[r²SCAN] CdSc2S4 thiospinel: formation energy = -1.82 eV/atom
[r2SCAN+rVV10] KCu2Br2Cl (Cmcm): formation energy = -0.96 eV/atom
[r²SCAN] tetragonal LaCeCu2O2Se2 (P4mm): formation energy = -2.19 eV/atom
[GGA-PBEsol] tetragonal Cr2C (I4/mcm): formation energy = -0.04 eV/atom
[r2SCAN+D3(BJ)] monoclinic TiSn2S4Se2 (Cm): formation energy = -0.80 eV/atom
[r²SCAN] orthorhombic TaNiSi (Pnma): formation energy = -0.71 eV/atom
[rev-vdW-DF2] trigonal SnV2Te3Se3 (P3m1): formation energy = -0.34 eV/atom
[vdW-DF3-opt2] orthorhombic Sr2AgAuCu2Si4 (C222): formation energy = -0.39 eV/atom
[r²SCAN] tetragonal RaSr2F6 (I4/mmm): formation energy = -4.16 eV/atom
[r2SCAN+rVV10] triclinic C22H34I6N2Pd2 (P-1): formation energy = -0.14 eV/atom
[r²SCAN] tetragonal Cu4Au4Al3 (I4/mmm): formation energy = -0.24 eV/atom
[r²SCAN] SrGeS2 (Pm): formation energy = -1.36 eV/atom
[GGA-PBEsol] hexagonal Mg4Pt2GaPb (P-6m2): formation energy = -0.49 eV/atom
[r²SCAN] monoclinic Hf2ON2 (C2/m): formation energy = -2.40 eV/atom
[r²SCAN] CoNi3P8 (R-3): formation energy = -0.41 eV/atom
[GGA-PBEsol] SrZnGaGe2 (I-4m2): formation energy = -0.35 eV/atom
[r2SCAN+U] triclinic CuNi2Ge4O12 (P-1): formation energy = -1.42 eV/atom
[LAK] orthorhombic GeCSi6 (Cmm2) (remark: doubtful: it includes the strain energy of another functional's geometry): formation energy = 0.29 eV/atom
[r²SCAN] PmSmHo2N4 (P2/m): formation energy = -1.86 eV/atom
[r²SCAN] orthorhombic SrMg2F6 (Pnma): formation energy = -3.96 eV/atom
[r2SCAN+U] monoclinic NiScRhO5 (P2_1/c): formation energy = -1.88 eV/atom
[r2SCAN+rVV10] Cs2AuBr5 (I4mm): formation energy = -1.16 eV/atom
[r²SCAN] orthorhombic Sr2Au (Cmc2_1): formation energy = -0.57 eV/atom
[r2SCAN+rVV10] tetragonal Al2BiP (I-42d): formation energy = -0.30 eV/atom
[r2SCAN-L] orthorhombic MgZnHg2SeTe3 (Pmm2): formation energy = -0.45 eV/atom
[r2SCAN+U] hexagonal LaMnO3 (P6_3cm): formation energy = -2.90 eV/atom [experiment: LaMnO3 (Pnma): formation enthalpy -1425 kJ/mol (298.15 K, experimental standard enthalpy)]
[r2SCAN+U+rVV10] triclinic K2InVBr6 (P-1): formation energy = -1.33 eV/atom
[r²SCAN] orthorhombic BaSrAuSi3 (Fmmm): formation energy = -0.67 eV/atom
[r²SCAN] Ga4In2As5Sb (P3m1): formation energy = -0.33 eV/atom
[r²SCAN] AgZn3F8 (Cm): formation energy = -2.18 eV/atom
[PBEsol+D3] monoclinic PbO2 (C2/m) (remark: doubtful: it includes the strain energy of another functional's geometry): formation energy = -0.93 eV/atom [experiment: PbO2 (tetragonal, P42/mnm): formation enthalpy -277.4 kJ/mol (298 K)]
[r²SCAN] hexagonal La2Pt7Al12 (P-6): formation energy = -1.08 eV/atom